Table 1. First ionization energy of some elements
Element	IE (eV)
Cf	6.28
Es	6.37
No	6.63
Lr	4.96